hexagonal molybdenum ditelluride, uniaxially strained by +1% along [11-20]
functional: optB86b-vdW
theoretical lowest direct band-gap energy E_dir: 0.968 eV
observed: MoTe2 (P63/mmc): smallest direct gap 1.06 eV (roughly, as the A exciton's energy, at an unstated temperature, by spectroscopic ellipsometry, on exfoliated multilayer flakes)

Cs3SO4H (P-43m), +2% uniaxial strain along [111]
functional: r²SCAN
theoretical lowest direct band-gap energy E_dir: 3.407 eV

orthorhombic ordered Cd0.2Hg0.6Mg0.2Se (Imm2, #44), 4.5 GPa
functional: GGA-PBEsol
theoretical lowest direct band-gap energy E_dir: 0.165 eV

orthorhombic Pb3ZnSSe3 (Amm2, #38), 0.5 GPa
functional: M11
theoretical lowest direct band-gap energy E_dir: 5.225 eV

tetragonal Mg2AuAlTe4 (I-42m, #121)
functional: vdW-DF3-opt2
theoretical lowest direct band-gap energy E_dir: 1.133 eV

zinc-blende gallium(III) nitride, uniaxially strained by +1.6% along [110]
functional: GGA-PBEsol
theoretical lowest direct band-gap energy E_dir: 1.629 eV
observed: unstrained GaN (cubic, F-43m): band gap 3.3 eV

triclinic Y4Sc3GaO12 (P-1, #2)
functional: GGA-PBEsol
theoretical lowest direct band-gap energy E_dir: 4.556 eV

AlB2N3 (Imm2), +1% biaxial strain in the (010) plane
functional: HSE
theoretical lowest direct band-gap energy E_dir: 4.899 eV